BLYP predicts that Au$_{2}$GaMn (Fm-3m) (+1.2% [110] uniaxial strain) has a magnetic moment of 0.99 μB/atom.

r²SCAN gives BiMg$_{3}$Sb (P3m1) a shear modulus of 18 GPa and a Young's modulus of 47 GPa.

r2SCAN+U+rVV10 predicts that Br$_{3}$ClCuFe (P1) has a mean Bader charge (Cu) of 0.65 e, a mean Bader charge (Fe) of 1.42 e, a mean Bader charge (Br) of -0.49 e and a mean Bader charge (Cl) of -0.59 e.

a Pourbaix diagram (r2SCAN, with tabulated energies of ions and oxides) predicts that cubic perovskite BaNbO$_{3}$ (pH: 7) has a driving force to decompose in water at pH 7 and 1.23 V of 0.44 eV per atom and a share of its atoms other than O and H that dissolve or leave as gas at pH 7 and 1.23 V of 50 %.

r²SCAN gives Ge$_{2}$Mg$_{2}$Pt (C2/m) an elastic constant (C11) of 157 GPa, an elastic constant (C12) of 52.4 GPa, an elastic constant (C13) of 82.9 GPa, an elastic constant (C22) of 138 GPa, an elastic constant (C23) of 74.6 GPa and an elastic constant (C33) of 102 GPa.

r²SCAN gives Ag$_{8}$Al$_{2}$Sn (C2/m) an electrons per atom (filled shells, Sn 5p) of 3.2 and a band centre from the Fermi level (filled shells, Sn 5p) of -3.41 eV.

PBEsol predicts that VO2 (Fm-3m) (on the lattice of CrO2) has a magnetic moment of 0.33 μB/atom.

r2SCAN+rVV10 gives AsCdCs (P6$_{3}$/mmc) a magnetic moment of 0.00 μB/atom.

r²SCAN predicts that ordered Hf$_{1.5}$Zr$_{0.5}$Ag (P4mm) has a volume of 20.7 Å³/atom.

PBEsol+DMFT gives CoGaLaSi (Cmcm) (same cell size and shape as LaPtGaSi) a largest lasting moment of a d shell in the paramagnet of 0.233 μB, a largest instantaneous moment of a d shell of 1.422 μB and a mass enhancement of the quasiparticles of 1.247.

HISS predicts that BrF$_{2}$I$_{3}$Na$_{2}$ (I4mm) has a volume of 29.2 Å³/atom.

r²SCAN predicts that Ca$_{3}$Hf$_{2}$N$_{6}$Zr (C2/m) has an electron mass (at 4° from the normal to the ab plane) of 0.32 m_e and an electron mass (across that direction) of 0.31 m_e.

r²SCAN gives the (110) surface of chalcopyrite BeSiAs2 (I-42d) a surface ionization energy of 5.45 eV.

r²SCAN predicts that AuO$_{8}$P$_{2}$Ru (P-1) has an electron density of states mass of 4.9 m_e, an effective density of conduction states at 300 K of 2.7e+20 per cm³, a distance to the next conduction band of its spin of 0.10 eV, a hole mass of 2.3 m_e, a hole density of states mass of 5.9 m_e and an effective density of valence states at 300 K of 3.6e+20 per cm³.

HSE06 predicts that H substituting for O (HO) in HfSiO$_{4}$ glass (site-averaged) (remark: this method missed its lab check; a learned potential made the glass) has a vertical level above valence band (charge 0 to +1) of 2.93 eV, a vertical level below conduction band (charge 0 to +1) of 3.01 eV, a vertical level above valence band (charge 0 to -1) of 5.96 eV, a vertical level below conduction band (charge 0 to -1) of -0.04 eV, a vertical level above valence band (charge -1 to 0) of 2.71 eV and a vertical level below conduction band (charge -1 to 0) of 3.23 eV.

r²SCAN predicts that InMg$_{2}$Sr (Cmcm) has a permittivity at 633 nm (ε1) of -5.3 and a permittivity at 633 nm (ε2) of 16.

r2SCAN+rVV10 shifted to the HSE06 gap gives C$_{20}$H$_{15}$N$_{3}$O (P-1) a refractive index at 589 nm (at 49° from c) of 1.72, a refractive index at 589 nm (at 9° from b) of 1.93 and a refractive index at 589 nm (at 31° from a) of 2.08.

r2SCAN+U+rVV10 gives RbCo2PdBr8 (P-1) an energy above hull of 92 meV/atom and a density of 4.58 g/cm³.

r2SCAN+rVV10 predicts that a film of Ho(10-10) on TaN(10-11) (P-62m) has a work of separation of 3.75 J/m², a shortest distance across of 2.29 Å and a contact potential of -0.61 eV.

PET-MAD-S 1.6 (machine-learned potential) predicts that Ag4In4S6TeSe (P1) has a bulk modulus of 42 GPa.

r2SCAN with HSE06 band edges gives Pd substituting for Sn (PdSn) in rutile O$_{2}$Sn (in the growth limit that most favours this defect) (remark: further charges may be stable) a formation energy with Fermi level in mid gap of 1.15 eV.

r2SCAN with HSE06 band edges predicts that Li substituting for Zn (LiZn) in lithium niobate-type GeO$_{3}$Zn (remark: further charges may be stable) has a zero phonon line (electron capture at charge 0) of 3.00 eV, a relaxation energy (electron capture at charge 0) of 0.78 eV, a mean phonon energy (electron capture at charge 0) of 62 meV, a lower bound on the Huang Rhys factor (electron capture at charge 0) of 12.5, a classical barrier to nonradiative capture (electron capture at charge 0) of 1.59 eV and an emission peak if radiative (electron capture at charge 0) of 2.22 eV.

r2SCAN+U gives orthorhombic AlFeO$_{3}$ (at T = 600 K) a frequency below which heat is carried (50%) of 82 cm-1 and a frequency below which heat is carried (90%) of 221 cm-1.

r2SCAN with HSE06 band edges gives Ho on Cu's site in Cu2O3 (Fdd2) (in equilibrium with the phases into which the crystal would decompose) a formation energy with Fermi level at valence band top (charge +2) of 0.76 eV, a formation energy with Fermi level at valence band top (charge +1) of 0.64 eV and a formation energy with Fermi level at valence band top (charge 0) of 1.60 eV.